First-principles data

CdMnCaP₂ in P2₁/m | HSE06 | calculated least direct gap: 1.72 eV
SrSiN₂ in P2₁/c | HSE06 | calculated least direct gap: 4.20 eV [lab value: band gap 4.2 eV (powder, diffuse reflectance)]
CaB2O4 in C2 | r2SCAN | calculated least direct gap: 7.18 eV
rhombohedral lanthanum oxyfluoride in R-3m | HSE06 | calculated least direct gap: 6.02 eV
perovskite-type RbNbO3 in Amm2 | HSE06 | calculated least direct gap: 4.47 eV
vanadium pentoxide in C2 | HSE06 | calculated least direct gap: 3.08 eV [lab value: V2O5 (Pmmn): smallest direct gap 2.3 eV (powder, diffuse reflectance)]
FeNaRb₂Cl₆ in Fm-3m | r2SCAN+rVV10 | calculated least direct gap: 1.60 eV
Nb₃TaHf₄O₁₈ in P1, NM calculation | r2SCAN+rVV10 | calculated least direct gap: 2.65 eV